Computed values

Compound  Space group  System  Theory  Result  expt.
PbCu2Pd4O8  I4/mmm  -  r2SCAN  density 6.93 g/cm³; cohesive energy 4.07 eV/atom  -
NbRh2B2  P31  -  r2SCAN  root-mean-square Fermi velocity 1.66 10⁵ m/s  -
LiMnSe2  P-3m1  -  r2SCAN  spin polarisation of the current 100 %; lowest plasma frequency of any direction 2.65 eV; highest plasma frequency of any direction 2.76 eV; resistivity times mean free path 25.7 10⁻¹⁶ Ω m²; resistivity times mean free path, along the best axis 23.3 10⁻¹⁶ Ω m²; resistivity times mean free path, along the worst axis 27.0 10⁻¹⁶ Ω m²  -
high-temperature Na2Ti3Cl8  -  -  r2SCAN  net moment 0.00 μB per atom  -
Na2PbO3  C2/m  -  r2SCAN  energy of formation -1.49 eV per atom  Na2PbO3 (phase not stated): formation enthalpy = -205 kcal/mol (298 K)
cubic CdF2  -  cell parameters taken from HgF2  optB88-vdW  shear modulus (Hill average) 24.10 GPa; Young's modulus (Hill average) 64.96 GPa; elastic constant C11 138.2 GPa; elastic constant C12 37.78 GPa; elastic constant C44 14.01 GPa  unstrained CdF2 (Fm-3m): shear modulus = 33 GPa; unstrained CdF2 (fluorite, Fm-3m): C11 = 184 GPa (single crystal, 295 K), C12 = 66.74 GPa (single crystal, 300 K, ultrasonic), C44 = 21.75 GPa (single crystal, 300 K, ultrasonic)
TaNbC  P3m1  -  rVV10  volume 14.4 Å³ per atom  -
MgZnTe2  P-4m2  -  PBEsol  energy of formation -0.59 eV per atom  -
Al  Fm-3m  +0.75% equibiaxial strain in (001)  PBEsol  resistivity times mean free path, ρλ (in the basal plane) 4.924 10⁻¹⁶ Ω m²; resistivity times mean free path, ρλ (along c) 5.068 10⁻¹⁶ Ω m²  -
LuSbO3  R3m  -  r²SCAN+rVV10  density 6.95 g/cm³; energy above competing phases 122 meV/atom; cohesive energy 5.80 eV/atom  -
MgBe2P2  P-3m1  -  optB88-vdW  volume 14.4 Å³ per atom  -
Na4LiIBr4  Cmc21  -  PBE  volume 28.9 Å³ per atom  -
YBiV2O8  I-4m2  -  DD-r²SCANH with spin-orbit coupling  excess of the least direct gap over the band gap by DD-r2SCANH 0.15 eV  -
LiCaCo(OH)6  P-31c  -  r²SCAN+rVV10  density 2.90 g/cm³; energy above competing phases 28 meV/atom; cohesive energy 4.22 eV/atom  -
CrPCl  -  sheet, two layers, turned 180°, P over P  rev-vdW-DF2  largest spin moment on one atom 2.359 μB; binding energy of the two layers 0.281 J/m²  -
IrSn  C2/m  -  PBE  density 13.28 g/cm³; energy above competing phases 44 meV/atom; cohesive energy 5.41 eV/atom; states at Fermi level 0.41 per eV per atom  -
Tl2PbHfSe4  C2/c  -  HSE06  computed band gap 1.10 eV  -
BaGaH  R-3m  -  r2SCAN  net moment 0.00 μB per atom  -
LuYO3  P3m1  -  PBEsol  lowest optical phonon at the zone centre (negative if imaginary) 120.4 cm⁻¹; mean electronic relative permittivity 4.566; mean lattice thermal conductivity at 300 K 4.877 W/(m K); lattice thermal conductivity across the c axis at 300 K 5.022 W/(m K); lattice thermal conductivity along the c axis at 300 K 4.587 W/(m K); mean lattice thermal conductivity at 300 K with a single isotope of each element 4.878 W/(m K)  -
B3N2P  I-4m2  +1% biaxial strain in the (100) plane  PBEsol on HSE06 bands+SOC  electron mobility at 300 K (mean over directions) 450.1 cm²/(V s); electron mobility at 300 K (in the strained plane, on average) 463.0 cm²/(V s); electron mobility at 300 K (normal to the strained plane) 424.3 cm²/(V s); hole mobility at 300 K (in the strained plane, on average) 11.63 cm²/(V s)  -
MgZn2S2Se  I-4m2  -  PET-OMat-S (machine-learned potential)  lowest optical phonon at the zone centre (negative if imaginary) 70.82 cm⁻¹; mean lattice thermal conductivity at 300 K 11.18 W/(m K); lattice thermal conductivity across the c axis at 300 K 12.38 W/(m K); mean lattice thermal conductivity at 300 K with a single isotope of each element 11.54 W/(m K)  -
B2 NiAl  Pm-3m  -  PBE  shear modulus 72.4 GPa; Young's modulus 189 GPa  shear modulus = 70 GPa (single crystal, aggregate average of measured single-crystal constants), Young's modulus = 188 GPa
Rh2Sb  Pnma  -  PBE  energy of formation -0.33 eV per atom  -
Mg2Rh4TlSn  P4/mmm  -  r2SCAN  resistivity at 300 K of a square wire 8 nm wide in r2SCAN 34.7 μΩ cm  -
1T-Li2MnO2  -  -  r2SCAN  largest atomic moment 4.22 μB; magnetisation 0.00 T; lead of parallel spins over the best other order -31 meV per magnetic atom  -
PbWO4  I41/amd  -  r2SCAN  density 7.24 g/cm³; energy above competing phases 53 meV/atom; cohesive energy 5.70 eV/atom  PbWO4 (stolzite, I41/a): density = 8.34 g/cm³ (single crystal, microbalance)
Ba2MnPtO6  P-6m2  -  r²SCAN+U  largest atomic moment 2.56 μB; magnetisation 0.00 T; lead of parallel spins over the best other order -46 meV per magnetic atom  -
2H β-GaSe  -  two-dimensional crystal, thickness 1 layer  LDA  cleavage energy 0.17 J/m²  -
LuOI  P4/nmm  -  HSE06  computed least direct gap 4.55 eV  -
SnGeSb2Te5(010)  Cm  6.1 Å thick film  r²SCAN+rVV10  surface ionization energy 4.47 eV  -
TiTa2Ru3  P4/mmm  -  r²SCAN+SOC  volume 15.3 Å³ per atom  -
CoIrGa  P4/mmm  -  PBEsol  density 14.11 g/cm³; states at Fermi level 0.66 per eV per atom  -